Calculated properties

According to r2SCAN, Sc6RuCu in I4/mmm has a resistivity times mean free path along worst axis of 58.5 ×10⁻¹⁶ Ω m².

According to SevenNet-l3i5 (machine-learned potential), ZrRuRhGa in F-43m (+1.12% shear, axes [110] and [001]) has a lowest optical phonon at the zone centre (negative if imaginary) of 112.0 cm⁻¹.

According to optB88-vdW, TiMoAlC in P-3m1 has a calculated band gap of 0.00 eV.

In the lab, YVO4 (I41/amd) shows a volume of 13.28 Å³/atom (diffraction). At the r²SCAN+rVV10 level, yttrium orthovanadate in I41/amd shows a volume of 13.2 Å³ per atom.

At the rSCAN level, ordered LiAuSe0.5S0.5 in Amm2 (m/n superlattice, m = 1, n = 1) shows a calculated band gap of 1.34 eV.

According to r²SCAN+rVV10, ordered BiSb0.5As0.5 in R3m has a calculated layer band gap of 0.19 eV and a calculated layer least direct gap of 0.49 eV.

At the r²SCAN+D3(BJ) level, β-indium monoselenide (+1% [11-20] uniaxial strain) shows a volume of 29.8 Å³ per atom.

At the r2SCAN level, Ti6InGaN2 in P4/mmm shows an energy of formation of -1.04 eV per atom.

According to r2SCAN, HfZr3Zn4 in P4/mmm has a states at the Fermi level per eV per atom of its element (Hf 5d) of 0.22, a states at the Fermi level per eV per atom of its element (Zr 4d) of 0.27 and a states at the Fermi level per eV per atom of its element (Zn 3d) of 0.004.

According to r2SCAN, LaMgAl4 in F-43m has a spin polarisation of the current, negative for the minority spin of 0.00 %, a lowest plasma frequency of any direction of 3.88 eV, a highest plasma frequency of any direction of 3.88 eV, a resistivity times mean free path of 13.1 10⁻¹⁶ Ω m², a resistivity times mean free path, along the best axis of 13.1 10⁻¹⁶ Ω m² and a resistivity times mean free path, along the worst axis of 13.1 10⁻¹⁶ Ω m².

At the r2SCAN level, ZrIrAs in Imm2 shows a unscreened plasma energy of free electrons of 3.56 eV, a least unscreened plasma energy over polarisations of 3.26 eV, a lowest plasmon of 20.68 eV, a sunlight absorbed by an opaque piece of 49 %, a daylight through a 10 nm film of 26 % and a width of hyperbolic range of 0.00 eV.

At the r²SCAN with HSE06 band edges level, crystalline Mo3HfC4/a-HfO2, with 7 O/nm² at the interface (remark: a learned potential made the glass; doubtful) shows a hole barrier of 3.619 eV.

At the HSE06 level, Al2B3N5 in R3m (under 20 GPa pressure) shows a calculated band gap of 3.91 eV.

At the r²SCAN+rVV10 with HSE06 band edges level, a Mg antisite on the Ag site in AgMg2AlTe4 in I-42m (Δμ at the growth limit of lowest defect ΔHf) (remark: further charges may be stable) shows a formation energy with Fermi level at valence band top (charge +1) of -0.88 eV and a formation energy with Fermi level at valence band top (charge -1) of 4.55 eV.

At the r2SCAN level, SrZnPF in P4/nmm shows a calculated least direct gap of 1.18 eV.

According to r²SCAN with spin–orbit coupling, BaCa2Sb2 in P-3m1 (remark: The undoped crystal's own electrons and holes change the coefficient by 10 μV/K or more up to 10¹⁸ per cm³ at 900 K, and the second set's often at heavier doping and lower temperature too. Those values hang on the gap, and on giving electrons and holes the same relaxation time. r2SCAN usually makes a gap too narrow. HSE06 gives these bands a gap of 1.62 eV) has a undoped Seebeck coefficient (900 K) of -571 μV/K.

According to r2SCAN, ZrPtSn in F-43m has a volume of 21.6 Å³ per atom.

At the r2SCAN level, Hf3VPd12 in P4/mmm shows a field gradient Vzz (V) of 0.83 ×10²¹ V/m², a field gradient's asymmetry (V) of 0.00, a quadrupole coupling size (V) of 1.04 MHz and a highest NQR line (V) of 0.223 MHz.

According to r²SCAN and HSE06, CmCl3 in P63/m has a strongest infrared line of 139 cm-1, a strongest infrared line's intensity of 362 km/mol, a total infrared intensity of 676 km/mol and a highest polar longitudinal frequency of 231 cm-1.

According to r²SCAN+rVV10, Cmcm ZrSi(111) on P-3m1 HfS2(0001) (remark: this method failed a lab check: work of separation) has a work of separation of 0.75 J/m².

At the r2SCAN level, CoNi2As4 in C2/m shows a mean Bader basin volume (Co) of 10.7 Å³, a mean Bader basin volume (Ni) of 11.3 Å³ and a mean Bader basin volume (As) of 17.6 Å³.

At the r²SCAN+U level, Mn3ClF5 in Cmmm shows an effective density of valence states at 300 K of 2.4e+20 per cm³, a distance to the next valence band of its spin of 0.04 eV and a distance to the valence top of the other spin of 0.40 eV.

According to r2SCAN, Zr4Zn2In5 in P2/m has a field gradient Vzz (Zn) of -1.51 ×10²¹ V/m², a field gradient's asymmetry (Zn) of 0.59, a quadrupole coupling size (Zn) of 4.46 MHz and a highest NQR line (Zn) of 1.26 MHz.

At the r²SCAN+rVV10 level, a (10-1)-oriented OsIn32As7P24 surface in P2 shows a surface energy of 0.79 J/m².